According to MACE-MPA-0 (machine-learned potential), LaCuAlSi2 (I-4m2) has a cell volume per atom of 18 Å^3/atom. At the r²SCAN level, In5Mg7 (C2/m) shows a cell volume per atom of 23 Å^3/atom. At the HSE06 level, Ti2PdIrSiGe (P21) (2 + 2 superlattice) shows a cell volume per atom of 15 Å^3/atom. At the r²SCAN level, AlCu2GaLa (P4/nmm) shows a cell volume per atom of 19 Å^3/atom. At the r²SCAN level, IrNaO6Ra2 (Fm-3m) shows a cell volume per atom of 15 Å^3/atom. According to HISS, Cu3Hg4 (I4/mmm) (remark: doubtful: it relaxed to a cell whose proportions differ from the given one's by over 8%) has a cell volume per atom of 17 Å^3/atom. According to r²SCAN, F6GaGd (R-3) has a cell volume per atom of 15 Å^3/atom. According to r²SCAN, TiTaAlC (P-3m1) has a cell volume per atom of 14 Å^3/atom. According to PET-OMat-S (machine-learned potential), fluorite-type CoSi2 (Fm-3m) has a cell volume per atom of 13 Å^3/atom. When it is measured, the volume is 12.87 Å³/atom (diffraction). At the PBEsol level, CaMoO4 (P4/nbm) shows a cell volume per atom of 13 Å^3/atom. In the lab, CaMoO4 (I41/a) shows a volume of 12.98 Å³/atom (diffraction). According to r²SCAN, AlIr3Y3 (Cmcm) has a cell volume per atom of 21 Å^3/atom. According to r²SCAN, a chemically disordered alloy of Fe0.062B0.938As (F-43m) has a cell volume per atom of 14 Å^3/atom. At the r2SCAN+rVV10 level, PtSe3TlU (Cmcm) shows a cell volume per atom of 25 Å^3/atom. According to r2SCAN+U, FeO5Ti2 (Cmcm) has a cell volume per atom of 12 Å^3/atom. Experiment gives FeO5Ti2 (Cmcm) a volume of 11.62 Å³/atom (diffraction). At the LDA level, CdPb4Te5 (I4/m) shows a cell volume per atom of 31 Å^3/atom. At the r2SCAN+rVV10 level, Mg5P2Si (P-1) shows a cell volume per atom of 21 Å^3/atom. At the r2SCAN+U level, NiCrO3 (P-1) shows a cell volume per atom of 10 Å^3/atom. According to PET-OMat-S+D3(BJ) (machine-learned potential), NSb (C2/m) has a cell volume per atom of 30 Å^3/atom. At the HSE06 level, Li7O6Ta (R3) shows a cell volume per atom of 9 Å^3/atom. At the r²SCAN level, Cu2Ga2MgY (P-3m1) shows a cell volume per atom of 17 Å^3/atom. At the r²SCAN level, Nb6Mn6BeSi3As2 (P3) shows a cell volume per atom of 14 Å^3/atom. At the HSE06 level, ilmenite-type O3SnZn (R-3) shows a cell volume per atom of 11 Å^3/atom. According to r2SCAN+rVV10, C12H6N2O2S2 (P2_1/c) has a cell volume per atom of 11 Å^3/atom. In experiments on it, the volume is 11.47 Å³/atom (171 K, diffraction). According to WC, orthorhombic tridymite (SiO2) (C2221) (+2% uniaxial strain along [100]) has a cell volume per atom of 14 Å^3/atom. Measurements on unstrained SiO2 (C2221) find a volume of 15.08 Å³/atom (diffraction).